Simulation summary

Formula	Space group	Case	Functional	Remark	Result	experimental value
L21 ZrPd2Al	-	biaxial ε_∥ = +3%, (001) plane	PBEsol+SOC	-	calculated E_gap 0.00 eV	unstrained ZrPd2Al (Heusler, Fm-3m): band gap 0 eV (a metal, no gap)
NpRuSbH2	Cmcm	-	r2SCAN	-	Np-projected spin moment magnitude from a calculation with spin-orbit coupling 3.23 μB; total spin mag. moment incl. SO coupling 4.07 μB per formula unit	-
delafossite CuInO2(11-20) slab	R-3m	terminated by CuInO2 over CuInO2	r2SCAN	-	energy separation of unfilled surface states below the conduction-band bottom 0.24 eV; scalar surface stress ½ Tr f (positive if tensile) 0.7 N/m	-
Ti3Pd2In2 intermetallic	R-3m	-	r2SCAN	-	EFG V_zz (Pd) 4.83 ×10²¹ V/m²; palladium electric field gradient (EFG) asymmetry parameter 0.00; absolute value of the nuclear quadrupole coupling constant of palladium 77.1 MHz; Pd NQR frequency ν_NQR (highest line) 23.1 MHz; EFG V_zz (In) 10.7 ×10²¹ V/m²; indium electric field gradient (EFG) asymmetry parameter 0.00	-
Li3La3PbSn2 intermetallic	P-62m	-	r2SCAN	-	closest Li–Pb contact distance 3.00 angstrom; closest Li–Sn contact distance 3.05 angstrom; closest La–Pb contact distance 3.32 angstrom	-
N	R-3c	-	MVS	-	calculated E_gap 8.03 eV	N2 (Pa-3): optical gap 8.5 eV (film, 6 K, VUV absorption)
CsCrP2Se6S	C2	-	r2SCAN+rVV10	-	enthalpy of formation -0.57 eV atom⁻¹	-
MnIr8 intermetallic	I4/mmm	-	r2SCAN	without LO-TO splitting	highest-frequency Γ mode without LO–TO splitting 232 1/cm	-
nickelpicromerite (K2Ni(SO4)2·6H2O)	-	-	r2SCAN+U shifted to the HSE06 gap	-	optical absorption edge at 1 μm⁻¹ (direct transitions only) 6.73 eV; calculated offset of the absorption onset above the band gap 0.43 eV; optical absorption edge at 10 μm⁻¹ (direct transitions only) 8.92 eV; 589 nm absorption coefficient due to k-conserving transitions 0.00 per μm; photovoltaic efficiency limit of a 0.5 μm film from direct optical transitions 0.0 %	-
Li6TeS2	I4/mmm	-	r2SCAN	-	average Li Bader charge 0.88 e; average Te Bader charge -1.73 e; average S Bader charge -1.77 e	-
VSe	P63/mmc	-	r2SCAN	-	specific heat capacity at 300 K 0.365 J g⁻¹ K⁻¹	-
TiIrRhIn intermetallic	I-4m2	-	vdW-DF3-opt2	-	enthalpy of formation -0.62 eV atom⁻¹	-